| Formula | Space group | System | Functional | Cell volume per atom [Å³/atom] | experiment |
|---|---|---|---|---|---|
| Ga3B2Sb5 | Imm2, #44 | - | DFT (PBEsol) | 23.7 | - |
| lanthanum scandium gallium nitride (LaSc6GaN8) | C2/m, #12 | - | DFT (PBEsol) | 11.9 | - |
| Pb2HgS2Se | P-3m1 | - | r2SCAN meta-GGA | 25.5 | - |
| LaNiO3 | R-3c | - | DFT (PBEsol) | 10.9 | volume = 11.25 Å³/atom (diffraction) |
| Pt-Ni-Ga compound Pt2NiGa | P4/mmm, #123 | - | optB88-vdW | 14.2 | - |
| AlRhF6 | R-3 | - | r2SCAN meta-GGA | 11.1 | - |
| PbMg2Se2Te | Immm, #71 | +0.75% uniaxial strain along [001] | HSE06 hybrid DFT | 25.8 | - |
| silver manganese bromide (AgMnBr3) | C2/m, #12 | - | r2SCAN+U+rVV10 | 26.5 | - |
| Ca-In-Sn compound CaInSn | P21/c, #14 | - | r2SCAN meta-GGA | 29.1 | - |
| BaAuInS3 | Cmcm | - | r2SCAN+rVV10 | 25.0 | - |
| Sc-Ta-Zr compound ScTa3Zr2 | P-62m, #189 | - | r2SCAN meta-GGA | 20.5 | - |
| cubic sodium niobium oxide | - | - | HSE06 hybrid DFT | 12.1 | volume = 12.24 Å³/atom (diffraction) |